Calculated properties

## GaOCl (Pmmn, no. 59)
r2SCAN+rVV10 results
u_rms(Cl) along a at 298 K: 0.086 Å
rms displacement u_rms of Cl along [010] at T = 298 K: 0.138 Å
298 K rms displacement ⟨u_c²⟩^(1/2) of chlorine atoms: 0.102 Å

## FeIr2Rh (I4/mmm), (100) surface, 5.7 Å film
HSE03 results
remark: doubtful: it includes the strain energy of another functional's geometry
γ_surf: 2.86 J/m^2

## Sr2TbAlSe5 (Cmc21), interstitial H, in the growth that favours it most
r2SCAN+rVV10 with HSE06 band edges results
E_f(q = +1, E_F = E_VBM): 0.38 eV
E_f(q = 0, E_F = E_VBM): 2.72 eV
E_f(q = -1, E_F = E_VBM): 3.69 eV

## GeTe (P63mc, no. 186)
optB86b-vdW results
interlayer sliding barrier (at the harder gap if there are two): 24.06 meV Å⁻²

## SnO (Pbca, no. 61)
r2SCAN+rVV10 results
crystallographic density D_x: 5.88 g cm⁻³
E_coh per atom: 4.56 eV/atom
measured: SnO (P4/nmm): cohesive energy 837.1 kJ/mol (standard enthalpy of atomisation at 298 K); SnO (tetragonal, PbO (red) type, P4/nmm): density 6.25 g/cm³

## InNbOCl4 (C2)
r2SCAN+rVV10 results
indium 5s occupation number per atom: 1.9
normalized first moment of the occupied In 5s projected density of states about the VBM: -1.92 eV
indium 5p occupation number per atom: 0.6
normalized first moment of the occupied In 5p projected density of states about the VBM: -3.28 eV
niobium 4d occupation number per atom: 2.8
normalized first moment of the occupied Nb 4d projected density of states about the VBM: -4.38 eV

## SiO2 (Cc, no. 9), Al substitutional on Si, 4a position (0, 0.13, 0), optimal growth conditions for forming this defect
r2SCAN with HSE06 band edges results
remark: further charges may be stable
midgap formation energy: 0.63 eV

## KN3 (P4/mmm)
PET-OMat-S (machine-learned potential) results
remark: without LO-TO splitting
highest-frequency Γ mode without LO–TO splitting: 2183 1/cm
measured: KN3 (I4/mcm): highest zone-centre phonon 2002 cm⁻¹ (infrared)

## CsNa2AuO2 (Pnnm)
r2SCAN results
energy separation between the two highest valence bands: 0.00 eV

## Hf3TiN (C2/m, no. 12)
r2SCAN results
volume-specific absorption cross-section σ_abs/V of a small sphere in H₂O (400–700 nm): 15 μm²/μm³
volume-specific absorption cross-section σ_abs/V of a small sphere in H₂O (700–1350 nm): 5.6 μm²/μm³

## InGaAs2(100) slab (P-4m2, no. 115), film 18.7 angstroms in thickness
HSE06 results
mean nearest-neighbour (NN) spacing: 2.523 Å
film thickness t from the outermost nuclear positions: 17.27 Å
minimum interatomic distance: 2.440 Å

## Al3CrS6 (R3)
r2SCAN results
specific heat capacity at constant volume c_V (T = 298 K): 0.661 kJ/(kg K)

## Sn6GeO8 (P63mc, no. 186)
LDA results
computed largest gap near E_F: 1.796 eV
computed energy gap between occupied and unoccupied states: 1.796 eV

## Cd2Zn2PS2Br (P21)
r2SCANh results
formation energy per atom: -0.71 eV/atom

## La2Cu2O5(010) slab (Pbam, no. 55), O-terminated, with La beneath
r2SCAN results
outward relaxation of surface O atoms relative to the slab center: -0.11 Å

## CaNiGa (Pnma)
r2SCAN results
average volume per atom: 18.2 Å3/atom

## La3MgGa2 (P-3m1, no. 164)
r2SCAN results
intensity reflection coefficient at 450 nm: 61 %
intensity reflection coefficient at 550 nm: 62 %
intensity reflection coefficient at 633 nm: 60 %
intensity reflection coefficient at 650 nm: 60 %

## Hf2ZrTaS8 (P2/m), Nb substituting for Hf (site 1 of 2), 1 in 4
r2SCAN+D3(BJ)+SOC results
density of states within about 0.4 eV of the Fermi energy: 0.365 states/eV per atom

## Pd3BBi (Pm-3m, no. 221)
HSE06 results
computed band-gap energy: 0.00 eV

## ZrNb2C2 (Immm, no. 71)
r2SCAN results
computed band-gap energy: 0.00 eV

## V4C2AsS (P-6m2, no. 187)
r2SCAN results
CIE L*: 77
color coordinate a*: -6
CIELAB yellow-blue coordinate b*: 10
CIE 1976 a,b chroma: 11

## ZrTi3O8 (Cm, no. 8)
PBEsol+DMFT results
highest long-lived on-site d-electron moment in the paramagnetic (PM) phase: 0.035 μ_B
highest instantaneous on-site magnetic moment of the d electrons: 1.174 μ_B

## V2CN (Amm2, no. 38)
r2SCAN+rVV10 results
density of states within about 0.4 eV of the Fermi energy: 0.412 states/eV per atom

## Sc2AgZn (Pmma, no. 51)
r2SCAN results
elastic modulus c44: 56.2 GPa
elastic modulus c55: 27.3 GPa
elastic modulus c66: 59.8 GPa

## ScMnPb (P63/mmc, no. 194)
r2SCAN results
formation energy per atom: -0.25 eV/atom

## palmierite-type Sr3(PO4)2
revTPSS results
elastic stiffness c33: 192 GPa
elastic stiffness c44: 46.2 GPa
elastic stiffness c66: 45.8 GPa

## BaCoIn4 (Pmma)
r2SCAN results
net magnetization: 0.00 μB/atom

## Pb4SSe2Te (R3m, no. 160), under an applied pressure of 6 GPa
vdW-DF-cx results
remark: doubtful: the gap is so narrow that the bands may be crossed or inverted
computed band-gap energy: 0.07 eV

## CrSeI (Cmcm, no. 63)
r2SCAN+rVV10 results
in-plane effective mass of holes: 0.26 m_0
valence-band density-of-states effective mass: 0.98 m_0
N_V (300 K): 2.4e+19 per cm³
energy separation to the next valence band of the same spin: 0.00 eV
absolute VBM↑–VBM↓ separation: 0.07 eV

## LaMgGeBr (R-3m, no. 166)
r2SCAN+rVV10 results
elastic modulus c11: 90.5 GPa
elastic modulus c12: 22.4 GPa
elastic modulus c13: 16.4 GPa
elastic modulus c33: 32.5 GPa
elastic modulus c44: 15.1 GPa
elastic modulus c14: 0.6 GPa

## C16H16Cl2GaNO3 (P-1)
r2SCAN+rVV10 results
EFG tensor eigenvalue V_zz for N: -3.79 ×10²¹ V/m²
asymmetry parameter of the electric field gradient at N: 0.95
magnitude of the N quadrupole coupling constant: 1.87 MHz
position of the highest-frequency peak in the nitrogen NQR spectrum: 1.85 MHz
EFG tensor eigenvalue V_zz for Ga: -14.2 ×10²¹ V/m²
asymmetry parameter of the electric field gradient at Ga: 0.06

## orthorhombic MgGeN2 (Pna21)
PBEsol results
K_0: 154 GPa